DFT results

formula; symmetry; functional; result; expt.
RhGeTe4; #36; r2SCAN+rVV10; "energy above hull 52 meV/atom; cohesive energy 3.54 eV/atom; states at Fermi level 0.30 per eV per atom; unenhanced Sommerfeld coefficient 4.26 mJ/(mol K²); density 6.71 g/cm³; formation energy with spin-orbit coupling -0.220 eV/atom"; -
Ag2NiInF8; #10; r2SCAN+U; "energy above hull 46 meV/atom; states at Fermi level 0.17 per eV per atom; unenhanced Sommerfeld coefficient 4.9 mJ/(mol K²); density 5.21 g/cm³"; -
CsKAgBr4; Cmcm; r2SCAN+rVV10; "energy above hull 61 meV/atom; cohesive energy 2.83 eV/atom; states at Fermi level 0.40 per eV per atom; unenhanced Sommerfeld coefficient 6.65 mJ/(mol K²); density 4.13 g/cm³"; -
Cr2MnCo5; #139; r2SCAN; "energy above hull 171 meV/atom; cohesive energy 4.12 eV/atom; states at Fermi level 0.85 per eV per atom; unenhanced Sommerfeld coefficient 16.00 mJ/(mol K²); density 7.96 g/cm³"; -
Sr2Mg2Zn3; #12; r2SCAN; "energy above hull 86 meV/atom; cohesive energy 1.74 eV/atom; states at Fermi level 0.44 per eV per atom; unenhanced Sommerfeld coefficient 7.28 mJ/(mol K²); density 3.94 g/cm³"; -
MgRhP; #62; r2SCAN; "energy above hull 31 meV/atom; cohesive energy 4.31 eV/atom; states at Fermi level 0.38 per eV per atom; unenhanced Sommerfeld coefficient 2.67 mJ/(mol K²); density 5.94 g/cm³"; -
Zr8Co2Ru; #12; r2SCAN; "energy above hull 73 meV/atom; cohesive energy 5.74 eV/atom; states at Fermi level 0.73 per eV per atom; unenhanced Sommerfeld coefficient 18.9 mJ/(mol K²); density 7.25 g/cm³"; -
Mg14NiSn; #187; r2SCAN; "energy above hull 76 meV/atom; cohesive energy 1.99 eV/atom; states at Fermi level 0.34 per eV per atom; unenhanced Sommerfeld coefficient 12.6 mJ/(mol K²); density 2.54 g/cm³; formation energy with spin-orbit coupling 0.004 eV/atom"; -
Pd5In2Sn; #139; r2SCAN; "energy above hull 68 meV/atom; cohesive energy 4.07 eV/atom; states at Fermi level 0.38 per eV per atom; unenhanced Sommerfeld coefficient 7.20 mJ/(mol K²); density 10.87 g/cm³; formation energy with spin-orbit coupling -0.492 eV/atom"; -
Mg15Al; #187; r2SCAN; "energy above hull 11 meV/atom; cohesive energy 1.82 eV/atom; states at Fermi level 0.37 per eV per atom; unenhanced Sommerfeld coefficient 13.9 mJ/(mol K²); density 1.84 g/cm³"; -
AgAu2Zn3; Cmmm; r2SCAN; "energy above hull 11 meV/atom; cohesive energy 2.53 eV/atom; states at Fermi level 0.22 per eV per atom; unenhanced Sommerfeld coefficient 3.06 mJ/(mol K²); density 12.39 g/cm³; formation energy with spin-orbit coupling -0.178 eV/atom"; -
Ni2Sn2Sb; #11; r2SCAN; "energy above hull 145 meV/atom; cohesive energy 3.73 eV/atom; states at Fermi level 0.40 per eV per atom; unenhanced Sommerfeld coefficient 4.70 mJ/(mol K²); density 8.41 g/cm³; formation energy with spin-orbit coupling -0.053 eV/atom"; -
4Hc-tantalum(IV) selenide (TaSe2); -; r2SCAN+rVV10; "energy above hull 0.0 meV/atom; states at Fermi level 0.45 per eV per atom; unenhanced Sommerfeld coefficient 3.18 mJ/(mol K²); density 8.41 g/cm³; formation energy with spin-orbit coupling -0.935 eV/atom"; "TaSe2 (2H, P63/mmc): density 8.66 g/cm³; TaSe2 (P63/mmc): Sommerfeld coefficient 4.5 mJ/(mol K²) (with the Fermi surface partly gapped by charge-density waves, from the heat capacity)"
KTa2Te4; C2/m; r2SCAN+rVV10; "energy above hull 5 meV/atom; cohesive energy 4.56 eV/atom; states at Fermi level 0.48 per eV per atom; unenhanced Sommerfeld coefficient 7.91 mJ/(mol K²); density 7.33 g/cm³; formation energy with spin-orbit coupling -0.612 eV/atom"; -
La4Cu5As8; #38; r2SCAN; "energy above hull 10 meV/atom; cohesive energy 4.35 eV/atom; states at Fermi level 0.15 per eV per atom; unenhanced Sommerfeld coefficient 5.9 mJ/(mol K²); density 7.15 g/cm³"; -
Cu5Au2Ga2; P-1; r2SCAN; "energy above hull 80 meV/atom; cohesive energy 3.59 eV/atom; states at Fermi level 0.25 per eV per atom; unenhanced Sommerfeld coefficient 5.22 mJ/(mol K²); density 11.17 g/cm³; formation energy with spin-orbit coupling -0.037 eV/atom"; -
SrRhSb; P21/c; r2SCAN+rVV10; "energy above hull 4 meV/atom; cohesive energy 4.38 eV/atom; states at Fermi level 0.25 per eV per atom; unenhanced Sommerfeld coefficient 1.77 mJ/(mol K²); density 6.75 g/cm³; formation energy with spin-orbit coupling -0.856 eV/atom"; -
Mn2Pd7Cu2; Imm2; r2SCAN; "energy above hull 95 meV/atom; cohesive energy 4.11 eV/atom; states at Fermi level 0.31 per eV per atom; unenhanced Sommerfeld coefficient 8.1 mJ/(mol K²); density 10.12 g/cm³"; -
Sr2MgCu6Zn; #12; r2SCAN; "energy above hull 85 meV/atom; cohesive energy 3.05 eV/atom; states at Fermi level 0.42 per eV per atom; unenhanced Sommerfeld coefficient 9.9 mJ/(mol K²); density 5.42 g/cm³"; -
LaZr4Se8; R-3m; r2SCAN+rVV10; "energy above hull 33 meV/atom; cohesive energy 5.55 eV/atom; states at Fermi level 0.35 per eV per atom; unenhanced Sommerfeld coefficient 10.7 mJ/(mol K²); density 5.44 g/cm³"; -
Y2MgGa; P4/mmm; r2SCAN; "energy above hull 57 meV/atom; cohesive energy 3.60 eV/atom; states at Fermi level 0.50 per eV per atom; unenhanced Sommerfeld coefficient 4.72 mJ/(mol K²); density 4.53 g/cm³"; -
Hf3Zr3PtBi2; #189; r2SCAN; "energy above hull 0.0 meV/atom; cohesive energy 5.73 eV/atom; states at Fermi level 0.56 per eV per atom; unenhanced Sommerfeld coefficient 11.79 mJ/(mol K²); density 11.74 g/cm³; formation energy with spin-orbit coupling -0.559 eV/atom"; -
NiCu2; Cmcm; r2SCAN; "energy above hull 47 meV/atom; cohesive energy 4.10 eV/atom; states at Fermi level 0.38 per eV per atom; unenhanced Sommerfeld coefficient 2.70 mJ/(mol K²); density 9.30 g/cm³"; -
Sr5Pt2Au2; #64; r2SCAN; "energy above hull 12 meV/atom; cohesive energy 3.82 eV/atom; states at Fermi level 0.43 per eV per atom; unenhanced Sommerfeld coefficient 9.09 mJ/(mol K²); density 7.62 g/cm³; formation energy with spin-orbit coupling -0.769 eV/atom"; -